Calculations on the (211) CsCl-type AuZn surface with DFT-r2SCAN yield a surface energy of 0.93 J/m2.
Calculations on Li2NpMoO6 (R3) with DFT-r2SCAN yield an energy above hull of 145 meV/atom, a cohesive energy of 5.61 eV/atom, a density of 6.45 g/cm³ and a formation energy with spin-orbit coupling of -2.591 eV/atom.
With r2SCAN with HSE06 band edges, we obtain for a H interstitial in FeSi-type ruthenium monosilicide (under the most favorable growth conditions for the defect) (remark: further charges may be stable) a formation energy with Fermi level in mid gap of 1.48 eV.
Calculations on AlB2-type chromium diboride with DFT-r2SCAN yield a bulk modulus of 249 GPa. In experiments on CrB2 (P6/mmm), the bulk modulus is 240.2 GPa (single crystal, 300 K, rectangular parallelepiped resonance).
With r2SCAN+rVV10 shifted to the HSE06 gap, we obtain for Ga2SSeTe (Cc, no. 9) a theoretical onset above band gap of 0.06 eV, an onset of direct absorption at 10 per μm of 3.10 eV, a direct absorption at 589 nm of 0.00 per μm and an efficiency of an ideal solar cell 0.5 μm thick by direct absorption of 13.2 %.
With DFT-r2SCAN, we obtain for TiSnS2 (R-3m) a permittivity at 633 nm (ε1) of -4.5 and a permittivity at 633 nm (ε2) of 9.6.
Calculations on interstitial Mg in dolomite (calcium magnesium carbonate) with r2SCAN with HSE06 band edges (remark: further charges may be stable) yield a transition level above valence band (+2/+1) of 3.55 eV, a transition level below conduction band (+2/+1) of 3.67 eV, a transition level above valence band (+1/0) of 4.66 eV and a transition level below conduction band (+1/0) of 2.55 eV.
Calculations on Al2As3Ga4P3 (P-4m2, no. 115) with GFN1-xTB (tight binding) yield a volume of 22.5 Å³/atom.
Calculations on Mn6O12Ti (P-1, no. 2) with r2SCAN+U yield a magnetisation of 1.34 T.
Calculations on C2GaGeW4 (P-6m2, no. 187) with DFT-r2SCAN yield a density of states within about 0.2 eV of the Fermi level of 0.442 states/eV per atom.
With DFT-PBEsol, we obtain for Ag2CaSe4Sn (I-4, no. 82) a theoretical smallest direct gap of 0.532 eV.
Calculations on Ba3Co2RuO9 (Cm) (at 300 K) with r2SCAN+U yield a cubic forces at classical thermal displacements percent of harmonic of 16, a four phonon percent of heat carrying phonons scattering of 7 and a tunnelling percent of conductivity of 9.
With DFT-HSE06, we obtain for interstitial N in a-Hf2Si2N2O5 (mean of the individual site values) (remark: this method failed its lab check in oxides; a learned potential made the glass) a transition level above valence band (0/-3) of 2.28 eV, a transition level below conduction band (0/-3) of 2.11 eV, a transition level above valence band (+1/-3) of 2.19 eV and a transition level below conduction band (+1/-3) of 2.20 eV.
Calculations on AuSiSr (P-6m2, no. 187) with optPBE-vdW yield a bulk modulus of 60 GPa.
With DFT-r2SCAN, we obtain for CmIrO4 (P2_1/c, no. 14) a site moments (Cm) of 6.20 μB and a site moments (Ir) of -0.74 μB.
Calculations on AsHgIO3 (P-1, no. 2) with r2SCAN+rVV10 yield a density of 6.22 g/cm³ and a cohesive energy of 3.23 eV/atom.